According to a calculation of effective masses (r2SCAN on HSE06's structure, without spin-orbit coupling), KCuO [I4/mmm] has a lowest hole effective mass in any crystal direction of 3.57 m0, an effective hole mass m_h* along the direction of largest mass of 27.51 m0, an energy separation to the next band at the valence band maximum of 0.54 eV, a minimum energy separation to the next conduction band for states near the CBM of 0.84 eV and a minimum energy spacing between the highest and second-highest valence bands near the band edge of 0.20 eV.
According to a calculation of effective masses (r2SCAN on HSE06+D3's structure, without spin-orbit coupling), CdHSBr [P63mc] has a lowest hole effective mass in any crystal direction of 1.03 m0, an effective hole mass m_h* along the direction of largest mass of 1.90 m0, an energy separation to the next band at the valence band maximum of 0.31 eV, a minimum energy separation to the next conduction band for states near the CBM of 1.12 eV and a minimum energy spacing between the highest and second-highest valence bands near the band edge of 0.00 eV.
According to a calculation of effective masses (r2SCAN on HSE06's structure, without spin-orbit coupling), alpha-lithium oxide has a lowest hole effective mass in any crystal direction of 2.18 m0, an effective hole mass m_h* along the direction of largest mass of 2.18 m0, an energy separation to the next band at the valence band maximum of 0.00 eV, a minimum energy separation to the next conduction band for states near the CBM of 5.00 eV and a minimum energy spacing between the highest and second-highest valence bands near the band edge of 0.00 eV.
According to a calculation of effective masses (r2SCAN on HSE06's structure, without spin-orbit coupling), lithium cyanamide [I4/mmm] has a lowest hole effective mass in any crystal direction of 0.62 m0, an effective hole mass m_h* along the direction of largest mass of 2.96 m0, an energy separation to the next band at the valence band maximum of 0.00 eV, a min[E_CB2(k) − E_CB1(k)] for k near the CBM (r2SCAN) of 1.79 eV and a minimum energy spacing between the highest and second-highest valence bands near the band edge of 0.00 eV.
At the a calculation of effective masses (r2SCAN on HSE06's structure, without spin-orbit coupling) level, Na3SbSeS3 [R3m] shows a lowest hole effective mass in any crystal direction of 1.10 m0, an effective hole mass m_h* along the direction of largest mass of 1.76 m0, an energy separation to the next band at the valence band maximum of 0.00 eV, a min[E_CB2(k) − E_CB1(k)] for k near the CBM (r2SCAN) of 1.91 eV, a minimum energy spacing between the highest and second-highest valence bands near the band edge of 0.00 eV and an absolute CBM offset between spin channels of 0.00 eV.
At the a calculation of effective masses (r2SCAN on HSE06's structure, without spin-orbit coupling) level, BaSrO2 [Pmmn] shows a lowest hole effective mass in any crystal direction of 0.35 m0, an energy separation to the next band at the valence band maximum of 0.36 eV, a minimum energy separation to the next conduction band for states near the CBM of 0.00 eV, a minimum energy spacing between the highest and second-highest valence bands near the band edge of 0.12 eV, an absolute CBM offset between spin channels of 0.00 eV and a splitting between the spin-up and spin-down valence band maxima of 0.00 eV.
According to a calculation of effective masses (r2SCAN on HSE06+D3's structure, without spin-orbit coupling), WS2 [P63/mmc] has a lowest hole effective mass in any crystal direction of 0.51 m0, an effective hole mass m_h* along the direction of largest mass of 0.81 m0, an energy separation to the next band at the valence band maximum of 1.51 eV, a minimum energy separation to the next conduction band for states near the CBM of 0.81 eV, a minimum energy spacing between the highest and second-highest valence bands near the band edge of 0.74 eV and an absolute CBM offset between spin channels of 0.00 eV. Measurements on WS2 (single layer, P63/mmc) find a hole mass of 0.4 m_e (monolayer, film, 110 K, ARPES).
According to a calculation of effective masses (r2SCAN on HSE06's structure, without spin-orbit coupling), strontium gallate [R-3m] has a lowest hole effective mass in any crystal direction of 2.39 m0, an effective hole mass m_h* along the direction of largest mass of 3.23 m0, an energy separation to the next band at the valence band maximum of 0.46 eV, a minimum energy separation to the next conduction band for states near the CBM of 2.59 eV and a minimum energy spacing between the highest and second-highest valence bands near the band edge of 0.00 eV.
At the a calculation of effective masses (r2SCAN on HSE06's structure, without spin-orbit coupling) level, MgCd3O4 [Pmn21] shows a lowest hole effective mass in any crystal direction of 1.71 m0, an effective hole mass m_h* along the direction of largest mass of 3.95 m0, an energy separation to the next band at the valence band maximum of 0.04 eV, a minimum energy separation to the next conduction band for states near the CBM of 3.74 eV, a minimum energy spacing between the highest and second-highest valence bands near the band edge of 0.00 eV and a larger of the average electron and hole effective masses in r2SCAN of 2.55 m0.
According to a calculation of effective masses (r2SCAN on HSE06's structure, without spin-orbit coupling), Cs3TlF4 [Pm-3m] has a lowest hole effective mass in any crystal direction of 0.93 m0, an effective hole mass m_h* along the direction of largest mass of 0.93 m0, an energy separation to the next band at the valence band maximum of 1.34 eV, a minimum energy separation to the next conduction band for states near the CBM of 0.54 eV, a minimum energy spacing between the highest and second-highest valence bands near the band edge of 1.11 eV and a larger of the average electron and hole effective masses in r2SCAN of 0.93 m0.
At the a calculation of effective masses (r2SCAN on HSE06's structure, without spin-orbit coupling) level, RaSrHfSnO6 [Pmmm] shows a lowest hole effective mass in any crystal direction of 1.44 m0, an effective hole mass m_h* along the direction of largest mass of 2.72 m0, an energy separation to the next band at the valence band maximum of 0.01 eV, a minimum energy separation to the next conduction band for states near the CBM of 1.03 eV and a minimum energy spacing between the highest and second-highest valence bands near the band edge of 0.00 eV.
According to a calculation of effective masses (r2SCAN on HSE06's structure, without spin-orbit coupling), CaCdSn2O6 [R3] has a lowest hole effective mass in any crystal direction of 2.59 m0, an effective hole mass m_h* along the direction of largest mass of 4.73 m0, an energy separation to the next band at the valence band maximum of 0.25 eV, a min[E_CB2(k) − E_CB1(k)] for k near the CBM (r2SCAN) of 3.22 eV and a minimum energy spacing between the highest and second-highest valence bands near the band edge of 0.00 eV.
At the a calculation of effective masses (r2SCAN on HSE06's structure, without spin-orbit coupling) level, ZnTeO4 [P2/c] shows a lowest hole effective mass in any crystal direction of 1.78 m0, an effective hole mass m_h* along the direction of largest mass of 3.81 m0, an energy separation to the next band at the valence band maximum of 0.53 eV, a minimum energy separation to the next conduction band for states near the CBM of 3.11 eV and a minimum energy spacing between the highest and second-highest valence bands near the band edge of 0.26 eV.